Laboratory data

ScB2 (P6/mmm, Z = 1, diffraction) was studied experimentally, and its cell volume V equals 30 Å³.